Calculated properties

Within LDA, In2TaNbO8 [P2, no. 3] is found to have a volume per atom of 11.8 Å^3/atom.

Within PET-OMat-S+D3(BJ) (machine-learned potential), cubic Ca2Sn [Fm-3m] is found to have a volume per atom of 34.6 Å^3/atom.

Within r2SCAN, Mo2GaC MAX phase [P6_3/mmc, no. 194] (under uniaxial strain of -0.8% in the [0001] direction) is found to have a volume per atom of 13.3 Å^3/atom.

Within r2SCAN+rVV10, AuRhBr4 [C2/c, no. 15] is found to have a volume per atom of 30.6 Å^3/atom.

Within r2SCAN+U, KCu2F5 [Imma] is found to have a volume per atom of 14.1 Å^3/atom.

Within r2SCAN, AgPF6 [Fm-3m, no. 225] is found to have a volume per atom of 16.9 Å^3/atom.

Within MACE-MPA-0 (machine-learned potential), Ga4Fe4C [I4/mmm] is found to have a volume per atom of 12.4 Å^3/atom.

Within LDA, CsSnH [Ama2, no. 40] is found to have a volume per atom of 30.6 Å^3/atom.

KTP-type TlTiO(PO4) was studied in r2SCAN, where its volume per atom equals 13.9 Å^3/atom. In experiments on TlTiO(PO4) (Pna21), the volume is 13.72 Å³/atom (293 K, diffraction).

Within r2SCAN, AuGaSiO5 [Aem2, no. 39] is found to have a volume per atom of 15.1 Å^3/atom.

Within r2SCAN, Pb2CdS2Se [C2, no. 5] is found to have a volume per atom of 25.4 Å^3/atom.

Ti5Ge4 [Pnma, no. 62] was studied in r2SCAN, where its volume per atom equals 16.0 Å^3/atom.

Within rev-vdW-DF2, RbSrCaO6I [R3] (at 5 GPa) is found to have a volume per atom of 15.7 Å^3/atom.

Within r2SCAN, Zr5GaBi [Pm, no. 6] is found to have a volume per atom of 22.5 Å^3/atom.

Within r2SCAN+U, Rb3BaNi2F9 [P-3m1, no. 164] is found to have a volume per atom of 16.8 Å^3/atom.

ReB2 [R-3m, no. 166] (-0.8% isotropic strain within the (10-10) plane) was studied in PBEsol, where its volume per atom equals 8.7 Å^3/atom. As measured, unstrained ReB2 (P63/mmc) has a volume of 9.08 Å³/atom (diffraction).

YRuCuGe2 [I-4m2, no. 119] was studied in r2SCAN, where its volume per atom equals 17.1 Å^3/atom.

Within LDA+U, LiNbO3-type MgTiO3 [R3c] is found to have a volume per atom of 9.9 Å^3/atom. In experiments on MgTiO3 (R-3), the volume is 10.25 Å³/atom (diffraction).

Within HSE06, LaGaSiN [P4/nmm] is found to have a volume per atom of 17.8 Å^3/atom.

Li2V18O39 [C2/m, no. 12] was studied in r2SCAN+U, where its volume per atom equals 11.3 Å^3/atom. Experimentally, it has a volume of 11.38 Å³/atom (293 K, diffraction).

Within r2SCAN, KAl(SO4)2 [C2/m, no. 12] is found to have a volume per atom of 13.0 Å^3/atom. Experimentally, KAl(SO4)2 (P321) has a volume of 12.72 Å³/atom (diffraction).

Within r2SCAN, Al3BN2P2 [P-4m2, no. 115] (+1.6% isotropic strain within the (001) plane) is found to have a volume per atom of 13.1 Å^3/atom.

Within r2SCAN, YAgSn2 [P4/mmm] is found to have a volume per atom of 23.5 Å^3/atom.

Within r2SCAN, NbV2Sb [P4_2/mmc, no. 131] is found to have a volume per atom of 16.2 Å^3/atom.